Task: estimate the HSE06 result for Ba(O2)F3 [P-1, no. 2].
Answer: magnitude of the largest O magnetic moment within atomic spheres 0.39 μB and magnitude of the largest F magnetic moment within atomic spheres 0.27 μB

Task: estimate the r2SCAN+rVV10 result for Ir-193 Mossbauer data on RbSrIrCl6 [P312, no. 149].
Answer: Ir isomer shift relative to Ir metal -2.10 mm/s

Q: What does r²SCAN give for Zr9S2 [I41/amd]?
A: The imaginary part of the interband dielectric function at 3 eV is 15 and the imaginary part of the interband dielectric function at 5 eV is 8.5.

Q: What does PBEsol give for Rh2Pt4In7Sn [Pm, no. 6] (under uniaxial strain of +0.8% in the [100] direction)?
A: The mean density of states in a window of roughly ±0.4 eV centred on E_F is 0.501 states/eV per atom, the energy relative to the unstrained structure is 0.069 meV/atom and the axial stress under uniaxial loading (tensile positive) is 0.214 GPa.

Q: What does r²SCAN give for Ba2Cu3O4F2 [I4/mmm, no. 139]?
A: The avg. on-site spring constant k of Ba is 86 N/m, the avg. on-site spring constant k of Cu is 245 N/m, the avg. on-site spring constant k of O is 169 N/m and the avg. on-site spring constant k of F is 31 N/m.

Q: What does r2SCAN+rVV10 give for Ba2Ca2P2O [I4/mmm, no. 139] (for T = 300 K)?
A: The wavenumber below which modes carry 50% of the heat in a polycrystal with 100 nm grains is 68 cm^-1 and the wavenumber below which modes carry 90% of the heat in a polycrystal with 100 nm grains is 277 cm^-1.

Task: estimate the r2SCAN+U result for Ra2CeTaO6 [C2/m, no. 12].
Answer: magnetic moment 0.1 μB/atom

Q: What does LDA give for C28H24N2O4Se4 [P-1, no. 2] (remark: doubtful: it includes the strain energy of another functional's geometry)?
A: The E_f is -0.1 eV per atom.

Q: What does r²SCAN give for Mg3HfFe8 [R3m, no. 160]?
A: The theoretical VBM–CBM gap is 0.0 eV.

Q: What does PBEsol give for Ba3Sr3SnPb2Ge3 [C2, no. 5]?
A: The mean density of states in a window of roughly ±0.4 eV centred on E_F is 0.449 states/eV per atom, the Hill-averaged shear modulus G_H is 20.60 GPa, the E_VRH is 51.33 GPa, the VRH Poisson's ratio is 0.246, the longitudinal sound velocity v_l (polycrystalline) is 3.226 km/s and the transverse acoustic velocity v_T in polycrystalline form is 1.873 km/s.

Q: What does r2SCAN+rVV10 give for the (010) facet of BN [Fmm2, no. 42] (BN termination above BN)?
A: The surface formation energy is 0.2 J m-2.

Task: estimate the r2SCAN+rVV10 result for Li2ScGaBr6 [R3].
Answer: effective mass of electrons in the (001) plane 3.7 m₀ and electron effective mass along the c axis 3.2 m₀

Task: estimate the r²SCAN result for TlSrVO4 [P212121] (remark: signs depend on the cell's orientation).
Answer: clamped-ion electro-optic coefficient r41 -0.03 pm/V, clamped-ion electro-optic coefficient r52 -0.03 pm/V and clamped-ion electro-optic coefficient r63 -0.03 pm/V

Task: estimate the r2SCAN+rVV10 result for the (010) facet of RbPSe6 [Pca21, no. 29] (Se termination above Se and 2 Se).
Answer: directionally averaged tensile surface stress -0.1 N/m

Q: What does PBE0 give for ceria (CeO2) [Fm-3m, no. 225]?
A: The elastic constant C33 is 403 GPa, the elastic constant C44 is 55.7 GPa and the elastic constant C66 is 55.7 GPa.
In the lab, it shows a C44 of 60 GPa (Brillouin scattering).

Q: What does r2SCAN+rVV10 give for Rb2PtI2Br4 [I4/mmm, no. 139]?
A: The hull distance is 9 meV/atom, the crystal binding energy relative to isolated atoms is 2.93 eV per atom, the ρ_calc is 5.15 g/cm^3 and the spin-orbit-corrected formation energy per atom is -1.079 eV per atom.

Task: estimate the r²SCAN result for the (110) facet of HfSb [P213, no. 198].
Answer: electron work function 4.5 eV

Q: What does r2SCAN+rVV10 give for CsAsH [C2/m]?
A: The average volume per atom is 28 Å³/atom.

Task: estimate the r²SCAN result for Rh2PdIn3 [P4/mmm, no. 123].
Answer: L* 72, CIE a* 5, b* coordinate in CIELAB colour space 4 and CIELAB chroma C* 6

Q: What does r²SCAN give for AuSn4SeS2 [P2/m, no. 10]?
A: The reflectance at 450 nm is 60 %, the reflectance at 550 nm is 57 %, the reflectance at 633 nm is 59 % and the reflectance at 650 nm is 60 %.

Task: estimate the r2SCAN+rVV10 result for Eu2CdAs2 [Cmc21, no. 36].
Answer: logarithmic derivative of the magnetic moment with respect to volume -0.01 and B 43.7 GPa

Q: What does r²SCAN give for In2PSb [R3m, no. 160] (under 6 GPa)?
A: The mean density of states in a window of roughly ±0.2 eV centred on E_F is 0.019 states/eV per atom.

Q: What does r2SCAN with spin–orbit coupling give for RbPb2YCl8 [P2/m]?
A: The valence-band spin splitting is 0.00 meV, the VB spin-splitting coefficient α is 0.00 eV Å, the spin splitting of the conduction band is 0.00 meV and the spin-splitting coefficient α for conduction electrons is 0.00 eV Å.

Task: estimate the HSE06 result for Ni2AlO4 [Fd-3m, no. 227].
Answer: theoretical E_g (one spin channel) 5.13 eV

Q: What does r²SCAN give for Ga2Al4O9 [P-3c1]?
A: The conduction-band effective mass is 0.38 m₀.

Q: What does r²SCAN give for non-crystalline Ni0.59Ti0.25Nb0.09Zr0.07 (remark: a learned potential made the glass)?
A: The volumetric mass density is 7.568 g/cm^3 and the ΔE_form is -0.268 eV per atom.

Task: estimate the anisotropic Eliashberg theory in PBEsol result for Pd2PbBi4 [I4/mmm, no. 139].
Answer: superconducting transition temperature from anisotropic Eliashberg theory 3.5 K

Q: What does r²SCAN give for Y3Mg3AuZn2 [P-62m, no. 189]?
A: The theoretical band-gap energy (incl. SOC) is 0.00 eV.

Task: estimate the r²SCAN result for Mg2ZrO4 [C2/m, no. 12].
Answer: ratio of bulk modulus to shear modulus 2.22, speed of longitudinal sound waves 7.74 km/s, shear-wave speed c_s 4.10 km/s, v_m 4.59 km/s, Θ_D 582 K and κ_min 1.6 W/(m K)

Q: What does rSCAN give for A15 V3Si [Pm-3n] (+1% uniaxial strain along [110])?
A: The mean density of states in a window of roughly ±0.2 eV centred on E_F is 1.418 states/eV per atom.

Q: What does r²SCAN give for Mg incorporated on the Ga sublattice adjacent to a N-site vacancy in GaN?
A: The trap level E_t − E_v (2+/0) is 0.22 eV.

Task: estimate the r2SCAN+rVV10 result for Ccce AuSn4(010) on P63/mmc PdTe(10-11).
Answer: interfacial work of separation 1.27 J m-2, shortest film–substrate distance 2.70 angstrom and contact potential V_c -0.76 eV